Computed values

We ran r²SCAN+rVV10 on RaBrCl in Pnma, #62 and found that its mean atomic volume is 34.4 Å^3/atom. We ran r²SCAN on Ir3CaSi2 in Imma, #74 and found that its mean atomic volume is 16.1 Å^3/atom. We ran HSE06 on Cd3Ag2Au4 in C2/m, #12 and found that its mean atomic volume is 18.8 Å^3/atom. When PdRhLaCa in C2, #5 is calculated with HSE06, the mean atomic volume is 23.6 Å^3/atom. When MgH12TeO9 in R3 is calculated with MACE-MPA-0 (machine-learned potential), the mean atomic volume is 9.2 Å^3/atom. We ran PET-MAD-S 1.6 (machine-learned potential) on Co3WSi5 in I-4m2, #119 ((001) in-plane biaxial strain of +0.8%) and found that its mean atomic volume is 13.3 Å^3/atom. We ran r²SCAN+rVV10 on SnLi2Cs2I6 in C2/m, #12 and found that its mean atomic volume is 44.1 Å^3/atom. When Ru2SrSiAs in I4mm, #107 is calculated with LDA, the mean atomic volume is 17.7 Å^3/atom. When ZnCu5Ge6O18 in P2/m, #10 is calculated with r²SCAN, the mean atomic volume is 12.2 Å^3/atom. When Zr6C2NSe3 in C2/m, #12 is calculated with r²SCAN, the mean atomic volume is 16.5 Å^3/atom. When Al2BeSiN4 in I-42m, #121 is calculated with PET-OMAD-S (machine-learned potential), the mean atomic volume is 9.4 Å^3/atom. When In3AgIr2Y3 in P-62m, #189 is calculated with optB88-vdW, the mean atomic volume is 21.9 Å^3/atom. When omega-phase Nb (under uniaxial strain of +1.5% in the [1-100] direction) is calculated with r²SCAN, the mean atomic volume is 18.5 Å^3/atom. Measurements on unstrained Nb (Im-3m) find a volume of 17.98 Å³/atom (diffraction). When Mn3Al2Si3O12 in Ia-3d is calculated with vdW-DF3-opt2, the mean atomic volume is 9.9 Å^3/atom. Experiment gives it a volume of 9.83 Å³/atom (293 K, diffraction). When Ni2PdSc3 in P4/mmm, #123 is calculated with vdW-DF, the mean atomic volume is 16.9 Å^3/atom. We ran r²SCAN on La2MgSnO6 in P21/c and found that its mean atomic volume is 13.0 Å^3/atom.